According to HISS, the (0 1 0) surface of RbGeF2Cl [P21/m] (film 9.0 angstroms in thickness) has a surface ionization potential of 6.90 eV.
According to r2SCAN+rVV10, Cd2ZnTe2Se [Cmc21] has a vibrational free energy at 50 K of 20 meV atom⁻¹, a vibrational free energy at 100 K of 13 meV atom⁻¹, a vibrational free energy at 200 K of -16 meV atom⁻¹, a vibrational free energy at 298 K of -56 meV atom⁻¹, a vibrational free energy at 600 K of -223 meV atom⁻¹ and a vibrational free energy at 1000 K of -504 meV atom⁻¹.
At the r2SCAN+SOC level, RbHCl [P21/c] shows a valence-band spin splitting of 0.00 meV, a k-linear spin-splitting coefficient of the valence band of 0.00 eV Å, a spin splitting of the conduction band of 0.00 meV and a spin-splitting parameter α of the conduction band of 0.00 eV Å.
At the r2SCAN+rVV10 level, Si(NH3)2F4 [P21/c] shows a shear modulus G of 7.8 GPa, an elastic modulus (E) of 20.4 GPa, a Poisson's ratio σ of 0.31, a crystallographic density D_x of 2.06 g/cc, a bulk modulus (K) of 10.1 GPa and an A^U of 14.
At the DFT-HSE06 level, HgH2F3 [P21/m] shows a theoretical energy gap including spin-orbit interaction of 0.00 eV.
At the Boltzmann equation in r2SCAN level, Be2GeS4 [I-42m] (temperature: 300) shows a mean phonon thermal conductivity at 300 K calculated with the r2SCAN functional of 24.7 W m-1 K-1, a lattice contribution to the thermal conductivity along the least conducting axis at 300 K, calculated by solving the BTE with the r²SCAN functional of 21.73 W m-1 K-1, a κ_L,max/κ_L,min at 300 K (r2SCAN, BTE) of 1.42, a ⟨Γ/ω⟩ (phonon BTE, r2SCAN, 300 K) of 0.62 % and a Wigner coherence term as a fraction of the total lattice thermal conductivity at 300 K (r2SCAN, Boltzmann transport) of 0.36 %.
According to DFT-r2SCAN, carbon-site fluorine (FC) (site 3 of 3) in Ta4Cr3C7 [R3] (F doping level: 14.3%) has a unit cell dimension a of 8.195 Å, a c of 7.746 Å, an average distance from the dopant site to its 6 nearest neighbors of 2.427 Å and a relative change in mean atomic volume of 2.664 %.
According to isotropic Eliashberg theory in r2SCAN, ScNb4C4N [P3m1] has a superconducting transition temperature from isotropic Eliashberg theory of 16.0 K.
According to r2SCAN+SOC, electron carriers in 6H-rubidium zinc fluoride has a Seebeck coefficient at 900 K and a carrier concentration of 1e+18 cm⁻³ of -540 uV/K, a Seebeck coefficient at 900 K and a carrier concentration of 1e+19 cm⁻³ of -343 uV/K and a Seebeck coefficient at 900 K and a carrier concentration of 1e+20 cm⁻³ of -162 uV/K.
According to DFT-r2SCAN, V2Ga2Al7 [C2/m] has an elastic constant C11 of 160 GPa, an elastic constant C12 of 66.3 GPa, an elastic constant C13 of 68.0 GPa, an elastic constant C22 of 192 GPa, an elastic constant C23 of 57.0 GPa and an elastic constant C33 of 204 GPa.
According to DFT-HSE06, Hf2TaRu [P4/mmm] (remark: doubtful: it includes the strain energy of another functional's geometry) has a ΔH_f of -0.40 eV per atom.
According to DFT-r2SCAN, Zr2Nb6MoPb [P4/mmm] has a ΔH_f of -0.05 eV per atom.
At the r2SCAN+rVV10 level, PbBiS2F [P4/nmm] shows a m_n* parallel to the (001) plane of 0.20 m_e and an electron effective mass m_e* along the c direction of 28 m_e.
According to r2SCAN+rVV10, CsK2PbCl5 [Immm] has an energy above the convex hull of 67 meV atom⁻¹, a cohesion energy of 3.34 eV per atom, a crystallographic density D_x of 3.14 g/cc and a formation energy with SOC of -1.938 eV per atom.
At the MACE-MPA-0 (machine-learned potential) level, Ga5N2P2As [R3m] (at the lattice parameters of Al5N2P2As) (remark: without LO-TO splitting) shows a highest Γ-point phonon frequency of 543 1/cm.
At the DFT-r2SCAN level, Si→As substitution at the TiSi(010)/Si(110) junction interface (impurity sheet density 1.59×10¹⁴ cm⁻²) (remark: the contact is strongly strained; an idealized interface; this method failed its lab check) shows a dopant segregation energy (interface minus Si bulk) of -1.03 eV, a dopant energy at the interface relative to that in bulk TiSi of -0.75 eV and a transfer energy from bulk Si to bulk TiSi of -0.28 eV.
At the DFT-r2SCAN level, YRe4B4 [P42/nmc] shows a ratio of absorption cross-section to particle volume for a small sphere suspended in water at wavelengths of 400 to 700 nm of 15 μm²/μm³ and a ratio of absorption cross-section to particle volume for a small sphere suspended in water at wavelengths of 700 to 1350 nm of 4.8 μm²/μm³.
According to DFT-r2SCAN, Sc2TiO5 [Cmc21] has a crystallographic density D_x of 3.62 g/cc and a cohesion energy of 7.03 eV per atom.
At the spline MEAM (force field) level, silicon-III shows a mean atomic volume of 17.2 Å³/atom. As measured, it has a volume of 18.26 Å³/atom (diffraction).
At the r2SCAN+D3(BJ) level, beta-GaS [P63/mmc] (+2.25% uniaxial strain along [0001]) shows a unit cell dimension a of 3.573 Å, a c of 15.84 Å, a crystallographic density D_x of 3.862 g/cc, an avg. NN distance r_NN of 2.327 Å, a minimum distance from Ga to its nearest neighbors of 2.327 Å and a distance from Ga to its farthest first-shell neighbor of 2.439 Å. Experiment gives unstrained GaS (2H hexagonal (beta), P63/mmc) a = 3.587, c = 15.504 Å (X-ray diffraction). Experiment gives unstrained GaS (hexagonal (lamellar), P63/mmc) a density of 3.86 g/cm³.
According to r2SCAN+SOC, holes in PdP2O6 [C2/c] (remark: The holes are so heavy that they may hop rather than move in bands, which the calculation assumes) has a Seebeck coefficient at 900 K and a carrier concentration of 1e+18 cm⁻³ of 842 uV/K, a Seebeck coefficient at 900 K and a carrier concentration of 1e+19 cm⁻³ of 644 uV/K, a Seebeck coefficient at 900 K and a carrier concentration of 1e+20 cm⁻³ of 445 uV/K and a Seebeck coefficient at 900 K and a carrier concentration of 1e+21 cm⁻³ of 243 uV/K.
According to DFT-r2SCAN, LaMg6Ag [R-3m] has a mean Bader atomic volume of lanthanum of 30.5 Å3, a mean Bader atomic volume of magnesium of 19.8 Å3 and a mean Bader atomic volume of silver of 44.2 Å3.
According to r2SCAN shifted to the HSE06 gap, BiRuSe [P21/c] has a long-wavelength index of refraction of 4.67, a high-frequency dielectric constant of 21.8, an index of refraction n for 589 nm light of 5.05, a birefringence in the long-wavelength limit of 0.369, a birefringence Δn at 589 nm of 0.845 and a direct absorption edge (α = 1 μm⁻¹) of 1.04 eV.
At the DFT-HSE06 level, strontium-site lithium (LiSr) in Sr3Ga4O9 [P-1] (2i position, fractional coordinates 0.06, 0.05, 0.19) shows an E_ZPL (electron capture, initial charge 0) of 3.51 eV, a lattice relaxation energy for electron capture by the 0 charge state of 1.28 eV, a mean phonon energy ħω for electron capture at q = 0 of 49 meV, a lower-bound estimate of the Huang–Rhys parameter S for electron trapping in charge state 0 of 26.1, a classical barrier for nonradiative electron capture in the 0 charge state of 0.97 eV and a vertical emission energy for radiative electron capture by the 0 state of 2.23 eV.
At the DFT-HSE06 level, CaCoF5 [C2/m] shows a maximum magnitude of the atomic-sphere moment μ(Co) of 3.17 μ_B and a maximum magnitude of the atomic-sphere moment μ(F) of 0.14 μ_B.
At the DFT-r2SCAN level, LiGaOS [Pmc21] shows a m_e* of 0.34 m_e.
According to r2SCAN with hybrid band edges, amorphous Sc0.7Ga0.3O1.5 deposited on Si (remark: a learned potential made the glass; this method failed its lab check) has an electron tunneling barrier of 1.054 eV and a hole tunneling barrier of 3.539 eV.
According to DFT-r2SCAN, In2PaVO8 [Cmmm] has an energy above the convex hull of 97 meV atom⁻¹, a cohesion energy of 5.77 eV per atom, a crystallographic density D_x of 7.03 g/cc and a formation energy with SOC of -2.560 eV per atom.
At the DFT-r2SCAN level, Rb2LiRhF6 [Fm-3m] shows an electric field gradient V_zz at Rb of 0.00 ×10²¹ V/m², an electric field gradient V_zz at Li of 0.00 ×10²¹ V/m², an electric field gradient V_zz at Rh of 0.00 ×10²¹ V/m², an electric field gradient V_zz at F of 15.5 ×10²¹ V/m² and a F quadrupolar asymmetry parameter η_Q of 0.00.
At the TM level, TlScF6 [R-3] (+1.2% [0001] uniaxial strain) shows a mean atomic volume of 14.3 Å³/atom.
According to DFT-r2SCAN, chalcopyrite silver aluminum telluride (biaxially strained by +3% in the (100) plane) has a theoretical minimum direct energy gap of 1.576 eV. When unstrained AgAlTe2 (chalcopyrite, I-42d) is measured, the band gap is 2.27 eV (direct).
According to r2SCAN+SOC, chalcopyrite BeSnP2 has an intrinsic Seebeck coefficient at 600 K of -59 uV/K and an intrinsic Seebeck coefficient at 900 K of -4 uV/K.